Simulation summary

Hf4Ir7Si6 (Im-3m) by DFT-r2SCAN -> bulk modulus 236 GPa
La2PtSn4 (Amm2) by DFT-r2SCAN -> elastic constant (C11) 124 GPa, elastic constant (C12) 36.2 GPa, elastic constant (C13) 53.5 GPa, elastic constant (C22) 110 GPa, elastic constant (C23) 53.3 GPa, elastic constant (C33) 88.7 GPa
CaMg2S3 (P-3m1), T = 300 K by DFT-r2SCAN -> frequency below which heat is carried in 100 nm grains (50%) 142 cm-1, frequency below which heat is carried in 100 nm grains (90%) 255 cm-1
Hg4I (C2/m) by r2SCAN+rVV10 -> mean Bader charge (Hg) 0.10 e, mean Bader charge (I) -0.41 e
Sr5Au2O8 (I4/mmm) by DFT-r2SCAN -> mean Bader charge (Sr) 1.59 e, mean Bader charge (Au) 0.96 e, mean Bader charge (O) -1.23 e
Ti4NbC4 (I4/m) by DFT-r2SCAN -> mean phonon frequency (Ti) 298 cm-1, mean phonon frequency (Nb) 188 cm-1, mean phonon frequency (C) 582 cm-1
Cu4TiS4 (I-42m), conduction electrons by r2SCAN + SOC -> Seebeck coefficient at 600 K (doping 1e+18 per cm³) -713 μV/K, Seebeck coefficient at 600 K (doping 1e+19 per cm³) -515 μV/K, Seebeck coefficient at 600 K (doping 1e+20 per cm³) -318 μV/K, Seebeck coefficient at 600 K (doping 1e+21 per cm³) -141 μV/K
CaIn2F8 (C2/m), Ca on In's site, in the growth that favours it most by r2SCAN with HSE06 band edges (remark: further charges may be stable) -> formation energy with Fermi level in mid gap 0.53 eV
Ho2O3 (holmium(III) oxide) (Ia-3), (201) surface plane, O termination above Ho, HoO2, 2 O and O, from the bulk band edges by DFT-r2SCAN (remark: 4f levels left out) -> surface electron affinity 1.67 eV
Mn2TeSe3 (Pm) by r2SCAN+rVV10 -> elastic constant (C44) 12.0 GPa, elastic constant (C55) 11.3 GPa, elastic constant (C66) 33.8 GPa, elastic constant (C15) 6.9 GPa, elastic constant (C25) -6.9 GPa, elastic constant (C35) 0.1 GPa
CaLa2Ag4Zn2Al5 (Immm) by DFT-r2SCAN -> volume 20.7 Å³ per atom
Li7TaO6 (P1), temperature: 300 by Boltzmann equation in r2SCAN -> mean lattice thermal conductivity in r2SCAN at 300 K 3.21 W/(m K), lattice thermal conductivity in its worst direction at 300 K by the Boltzmann equation in r2SCAN 2.80 W/(m K), ratio of the best direction's lattice thermal conductivity to the worst's at 300 K by the Boltzmann equation in r2SCAN 1.25, mean width of the phonons, as a share of their frequency, at 300 K by the Boltzmann equation in r2SCAN 5.22 %, share of the lattice thermal conductivity that is tunnelling between modes at 300 K by the Boltzmann equation in r2SCAN 24.21 %
FrPbF3 (R3c) by DFT-r2SCAN -> nearest neighbours (Pb–F) 2.34 Å, nearest neighbours (Fr–F) 3.21 Å
2D heterostructure MoTe2/WS2 by r2SCAN+rVV10 with HSE06 band edges (remark: this method failed a lab check: barrier for holes) -> hole barrier from the lower sheet into the upper -0.747 eV
K3SnIrCl8 (Pmn21) by r2SCAN+rVV10 -> electron density of states mass 2.3 m_e, effective density of conduction states at 300 K 8.8e+19 per cm³, distance to the next conduction band 0.08 eV, hole mass 45 m_e, hole density of states mass 20 m_e, effective density of valence states at 300 K 2.2e+21 per cm³
C4H12Cl2CuN20 (P4nc) by PBEsol+SOC -> calculated band gap 0.72 eV
Ru2Zn3Sn2 (Pnma) by DFT-r2SCAN -> formation energy -0.19 eV per atom
AgBi2Se3F (P21/m) by DFT-r2SCAN (remark: without LO-TO splitting) -> highest zone-center phonon 340 cm⁻¹
ZrNi7 (P-6m2), using the NbNi7 cell parameters by PBEsol+DMFT -> largest lasting moment of a d shell in the paramagnet 0.252 μB, largest instantaneous moment of a d shell 1.046 μB, mass enhancement of the quasiparticles 1.750
Sr2CoFeO6 (Cmmm) by r2SCAN+U -> quadrupole coupling size (Co) 125 MHz, highest NQR line (Co) 26.8 MHz, field gradient Vzz (Fe) -4.43 ×10²¹ V/m², field gradient's asymmetry (Fe) 0.32
Hg2CdZnS4 (I-42m), lithium-for-mercury substitution, under the most favorable growth conditions for the defect by r2SCAN with HSE06 band edges -> formation energy with Fermi level at valence band top (charge +1) 0.52 eV, formation energy with Fermi level at valence band top (charge -1) 0.98 eV
olivine-type Mg2SiS4 (Pnma) by DFT-r2SCAN -> mean Bader basin volume (Mg) 5.8 Å³, mean Bader basin volume (Si) 5.7 Å³, mean Bader basin volume (S) 30.7 Å³
Ti6AuAs2 (P-62m) by DFT-r2SCAN -> volume 16.6 Å³ per atom
GdSiO (C2/m) by DFT-HSE06 -> largest spin moment on one atom 6.858 μB
Sc8CoNi2 (C2/m), (010) surface, ending in Sc8CoNi2 over Sc8CoNi2 by DFT-r2SCAN -> tensile surface stress averaged over directions 1.1 N/m
C8H20I4N2O2Pb (C2/c) by r2SCAN+rVV10 -> energy above hull 132 meV/atom, cohesive energy 3.92 eV/atom, density 3.18 g/cm³, formation energy with spin-orbit coupling -0.324 eV/atom
alpha-iron(III) oxide (01-12) surface (R-3c), O termination above Fe, from the bulk band edges by DFT-HSE06 -> surface ionization energy 6.93 eV; vs experimental value: Fe2O3 (hematite (alpha, corundum type), R-3c): surface ionisation energy 6.6 eV (film, photoelectron spectroscopy)
CdGe2I6 (P-31m) by HSE06+D3 -> calculated band gap 2.47 eV
Sc7Ga5Ge6O30 (P1) by DFT-r2SCAN -> elastic Debye temperature 553.4 K
Mg2Cd2ZnSe5 (Imm2), using the Mg2Cd2ZnS5 cell parameters by DFT-r2SCAN -> mean distance to the nearest neighbour 2.440 Å, mean distance from the Se site to its 4 nearest neighbours 2.466 Å
LiPaSnS4 (Imma) by r2SCAN+rVV10 -> electrons per atom (filled shells, S 3p) 4.5, band centre from the valence band top (filled shells, S 3p) -2.92 eV
Hg2SeS (I-42d) by r2SCAN + SOC (remark: The undoped crystal's own electrons and holes change the coefficient by 10 μV/K or more up to 10¹⁹ per cm³ at 300 K, up to 10²⁰ at 600 K and up to 10²⁰ at 900 K, and the second set's often at heavier doping and lower temperature too. Those values, of which some even have their sign reversed, hang on the gap, and on giving electrons and holes the same relaxation time. r2SCAN can close a real gap. HSE06 gives these bands a gap of 0.01 eV) -> undoped Seebeck coefficient with scattering by density of states (300 K) -70 μV/K, undoped Seebeck coefficient with scattering by density of states (600 K) -56 μV/K, undoped Seebeck coefficient with scattering by density of states (900 K) -49 μV/K